Calculated properties

crystal & symmetry & case & theory & result & experiment \\
\hline
Na2TiCl6 & P-3m1 & - & GGA-PBEsol & softest optical mode frequency at q = 0 (negative if unstable) -74.49 1/cm; mean high-frequency relative permittivity 3.404; orientationally averaged refractive index in the long-wavelength limit 1.845 & - \\
Li$_2$BaGeO$_4$ & I-42m & - & r²SCAN & softest optical mode frequency at q = 0 (negative if unstable) 128.5 1/cm; mean high-frequency relative permittivity 3.182; orientationally averaged refractive index in the long-wavelength limit 1.784; birefringence (n$_e$ − n$_o$) 0.020 & - \\
InGa$_2$B$_2$As$_5$ & R3m & at a pressure of 1.5 GPa & GGA-PBEsol & softest optical mode frequency at q = 0 (negative if unstable) 30.34 1/cm & - \\
Fr₂AgGaF₆ & Fm3̄m, cubic & +1.5% biaxial strain in the (111) plane, other dimensions held & HSE03 & softest optical mode frequency at q = 0 (negative if unstable) 50.15 1/cm & - \\
CsRb$_2$KH$_4$ & P4/mmm & (001) biaxial strain, ε = -1.5% & PET-OMat-S (machine-learned potential) & softest optical mode frequency at q = 0 (negative if unstable) 41.94 1/cm & - \\
Ba$_2$CuAu & P6$_3$/mmc & -1.5% [1-100] uniaxial strain & GGA-PBEsol & softest optical mode frequency at q = 0 (negative if unstable) 11.82 1/cm & - \\
Re$_3$SnGe$_2$ & P6/mmm & at the lattice parameters of Mn$_3$SnGe$_2$ & r²SCAN & softest optical mode frequency at q = 0 (negative if unstable) -77.15 1/cm & - \\
Rh2O3(II)-type gallium oxide & - & -2% [001] uniaxial strain & MACE-MPA-0 (machine-learned potential) & softest optical mode frequency at q = 0 (negative if unstable) 135.0 1/cm & - \\
HfSiO4 & I41/amd & at 10 GPa & GGA-PBEsol & softest optical mode frequency at q = 0 (negative if unstable) 94.33 1/cm; mean phonon thermal conductivity κ$_{ph}$ at a temperature of 300 K 23.29 W/mK; 300 K lattice thermal conductivity (LTC) transverse to the c axis 23.47 W/mK; κ$_{ph}$ ∥ c at 300 K 22.93 W/mK; average lattice thermal conductivity of the isotopically pure crystal at 300 K 23.44 W/mK & HfSiO4 (I41/amd) at ambient pressure: thermal conductivity 11 W/(m K) (polycrystal, 295 K), thermal conductivity 13.3 W/(m K) (polycrystal, 97.6% dense, 303 K, laser flash and hot disk) \\
ScZrTaO$_6$ & P4$_2$nm & (001) biaxial strain, ε = -1.2% & r²SCAN & softest optical mode frequency at q = 0 (negative if unstable) 65.32 1/cm & - \\
TiFe$_2$Al & P4/mmm & (100) biaxial strain, ε = -0.75% & EAM (force field) & softest optical mode frequency at q = 0 (negative if unstable) 171.6 1/cm & - \\
N$_2$S$_3$O & Cc & - & PBEsol+D3 & softest optical mode frequency at q = 0 (negative if unstable) 68.56 1/cm & - \\